crystal, symmetry, case, method, remark, result, expt.
Sb2S2.25Se0.75, Pnma, random solid solution, hybrid DFT (HSE06), -, theoretical band gap with SOC 1.67 eV; theoretical smallest direct gap 1.85 eV; theoretical Eg bowing factor 0.14 eV, -
C13H8Br3CuN2O, Pc, -, r2SCAN+rVV10, -, formation energy from the elements -0.07 eV atom⁻¹, -
Al3PtWTi, Amm2, -, HISS, -, atomic volume 14.9 Å³ per atom, -
Cu4Rh3Ti4, Immm, -, DFT (r2SCAN), -, average net Bader charge per Ti atom 1.42 e; average net Bader charge per Rh atom -1.23 e; average net Bader charge per Cu atom -0.50 e, -
Sc3Se2SF3, R32, -, DFT (PBEsol), -, reciprocal of the direction-averaged inverse hole effective mass 0.436 mₑ; polycrystalline shear modulus in the Voigt-Reuss-Hill approximation 42.41 GPa; polycrystalline Young's modulus (Hill) 113.1 GPa; elastic stiffness coefficient c11 188.8 GPa; elastic stiffness coefficient c12 129.4 GPa, -
Rh6Cu5Sb, Cmmm, -, DFT (r2SCAN), -, Rh 4d orbital occupancy per atom 8.5; band center ε_4d − EF of occupied Rh states -2.39 eV; Cu 3d orbital occupancy per atom 9.7; band center ε_3d − EF of occupied Cu states -2.56 eV; Sb 5s orbital occupancy per atom 1.5; band center ε_5s − EF of occupied Sb states -10.83 eV, -
S2O6I2F2, P212121, -, DFT (r2SCAN), -, "Eg (r2SCAN, no SOC) 2.34 eV", -
MnAl2Se3S, P1, -, DFT (r2SCAN), -, formation energy from the elements -1.06 eV atom⁻¹, -
AgBaSF, P4/nmm, -, r2SCAN shifted to the HSE06 gap, -, theoretical offset of the absorption onset above the band gap 0.04 eV; direct absorption onset at α = 10 μm⁻¹ 3.84 eV; α_direct at λ = 589 nm 0.00 per μm; theoretical maximum power conversion efficiency of a 0.5 μm thick solar cell from direct absorption 10.8 %, -
(011) WTa3 surface, Immm, -, DFT (r2SCAN), -, γ_surf 3.03 J/m^2, -
ordered Sb2Se1.5S1.5, P21/m, -, DD-RSH-CAM with spin-orbit coupling, -, theoretical energy band gap 1.45 eV, "Sb2Se1.5S1.5 (alloy, Pnma): band gap 1.33 eV (nanostructure, optical absorption)"
Ge2ON2, Cmc21, -, DFT (r2SCAN), -, max. EO coefficient rij 1.57 pm/V; maximum n³r 11.9 pm/V; maximum electro-optic figure of merit n³r/ε (ε along the field) 1.57 pm/V, -
(101) PdYAs2 surface, P4/nmm, 11.1 Å slab, r2SCAN+D3(BJ), "doubtful: the cells may differ in a second way, such as a distortion that only some of them made, so their differences needn't come from the stated change", γ_surf 1.20 J/m^2, -
B6PBi3Sb2, P3m1, uniaxial [1-100] strain of +2.4%, SevenNet-0 (machine-learned potential), -, strain energy 3.398 meV per atom; uniaxial tensile stress (negative in compression) 2.466 GPa, -
Mo6WTa2, C2/m, -, PET-OMat-S (machine-learned potential), -, formation energy from the elements -0.10 eV atom⁻¹, -
ordered Sr0.5Ca0.5Sn, Pmc21, -, DFT (r2SCAN), -, ⟨V_Bader⟩(Sr) 21.9 Å^3; ⟨V_Bader⟩(Ca) 17.2 Å^3; ⟨V_Bader⟩(Sn) 45.8 Å^3, -
amorphous Si2N2O, -, "interstitial F, mean over sites", hybrid DFT (HSE06), this method failed its lab check in oxides; a learned potential made the glass; the carrier often lies away from the defect, ε(0/-1) − Ev 0.98 eV; Ec − ε(0/-1) 3.70 eV, -
PbSr2O4, Pbam, -, DFT (r2SCAN), -, electron density-of-states effective mass 0.40 mₑ; effective density of states in the conduction band at 300 K 6.5e+18 per cm³; energy separation between the two lowest conduction bands 1.02 eV; hole effective mass mh* 3.6 mₑ; effective hole mass for density of states calculations 4.7 mₑ; effective DOS Nv (T = 300 K) 2.5e+20 per cm³, -
CrCu3S4, P-43m, evaluated at temperature T = 300 K, DFT (r2SCAN), -, frequency at 50% cumulative lattice thermal conductivity 33 cm-1; frequency at 90% cumulative lattice thermal conductivity 65 cm-1, -
SrSeO3, P21/c, "F_{O} defect, at (0.1, 0.66, 0.6) on a 4e lattice site", hybrid DFT (HSE06), further charges may be stable, ε(+1/0) − Ev 2.40 eV; Ec − ε(+1/0) 3.49 eV; ε(0/-1) − Ev 3.04 eV; Ec − ε(0/-1) 2.85 eV, -
La2YPt9, R-3m, -, DFT (r2SCAN), -, interband part of Im ε(ω) at a photon energy of 3 eV 14; interband part of Im ε(ω) at a photon energy of 5 eV 8.0, -
Sr2AgLiBr6, R3, -, r2SCAN + SOC, -, VB spin splitting 1 meV; conduction-electron spin splitting 0.00 meV, -
full-Heusler SnNi2Ti, -, -, DFT (r2SCAN), -, softest optical mode frequency at q = 0 (negative if unstable) 113.6 cm-1, -
CaAl2As2, R-3m, at 600 K, DFT (r2SCAN), -, κph 6.4 W m⁻¹ K⁻¹; lattice thermal conductivity without isotope scattering 6.4 W m⁻¹ K⁻¹; lattice thermal conductivity at a grain size of 100 nm 4.8 W m⁻¹ K⁻¹; thermal diffusivity α (lattice only) 3.7 mm²/s; isochoric heat capacity per unit volume 1.74 MJ/(m³ K); heat-capacity-weighted anharmonic linewidth-to-frequency ratio in percent 1.9, -
PbCuOSe, I4/mmm, -, DFT (r2SCAN), -, lowest plasma energy Ep over electric-field directions 0.66 eV; second-highest principal plasma energy divided by the highest 1; planar-surface αs 63 %; localised surface plasmon Q factor (−ε1/ε2) for 555 nm light 0.00; reflectance (555 nm) 26 %, -
In3Sr4, R-3, -, DFT (r2SCAN), -, atomic volume 35.2 Å³ per atom, -
Cu3Au-type InPt3, -, -, DFT (r2SCAN), -, real permittivity ε′ at 633 nm 3.1; imaginary dielectric function ε2(633 nm) 42, -
SnNb2C MAX phase, -, -, DFT (r2SCAN), -, bulk resistivity at room temperature 18.0 μΩ cm, resistivity 58 μΩ cm (300 K)
In5V2Ti4, P2/m, -, DFT (r2SCAN), -, Ti 3d orbital occupancy per atom 2.9; band center ε_3d − EF of occupied Ti states -1.38 eV; V 3d orbital occupancy per atom 4.1; band center ε_3d − EF of occupied V states -1.59 eV; In 5s orbital occupancy per atom 1.1; band center ε_5s − EF of occupied In states -5.96 eV, -
Y2Al3Ge, Pmm2, -, DFT (r2SCAN), -, interband part of Im ε(ω) at a photon energy of 0.5 eV 25; interband part of Im ε(ω) at a photon energy of 0.75 eV 13; interband part of Im ε(ω) at a photon energy of 1 eV 12; interband part of Im ε(ω) at a photon energy of 1.25 eV 17; interband part of Im ε(ω) at a photon energy of 1.5 eV 27; interband part of Im ε(ω) at a photon energy of 2 eV 22, -
PtNa2Se2, Cmc21, -, HSE06+D3, -, theoretical smallest direct gap 2.47 eV; crystal density 6.38 g cm⁻³; decomposition energy ΔEd (compound minus competing phases) -47 meV per atom, -
LaV3O9, P21/m, at 600 K, DFT (r2SCAN), -, heat-carrier mean free path (median) 2.9 nm; median speed of heat-carrying phonons 2.6 km s⁻¹; median lifetime of heat-carrying phonons 1.2 ps, -